orthorhombic GaLa3 [Cmcm, no. 63]; r²SCAN; volume per atom 33.5 Å^3/atom
orthorhombic Cu2CsS2 [Imm2, no. 44]; r²SCAN+rVV10; volume per atom 22.2 Å^3/atom
hexagonal diamond Si [P63/mmc, no. 194], +1.6% uniaxial deformation along [11-20]; GFN1-xTB (tight binding); volume per atom 22.2 Å^3/atom [experimental value: unstrained Si (Fd-3m): volume 20.02 Å³/atom (300 K, diffraction)]
TiNiSi-type SnPtLa; GGA-PBEsol; volume per atom 23.4 Å^3/atom [experimental value: volume 23.63 Å³/atom (diffraction)]
rock-salt ScSe [Fm-3m]; GGA-PBEsol; volume per atom 19.6 Å^3/atom [experimental value: volume 20.09 Å³/atom (diffraction)]
monoclinic CaSb2 [P21/m, no. 11]; r²SCAN; volume per atom 29.4 Å^3/atom
tetragonal NbSiAs [P4/nmm, no. 129], -1% isotropic strain within the (001) plane; GGA-PBEsol; volume per atom 15.6 Å^3/atom [experimental value: unstrained NbSiAs (P4/nmm): volume 16.04 Å³/atom (diffraction)]
wurtzite BP, -3.6% isotropic strain within the (11-20) plane; WC; volume per atom 10.9 Å^3/atom [experimental value: unstrained BP (F-43m): volume 11.68 Å³/atom (diffraction)]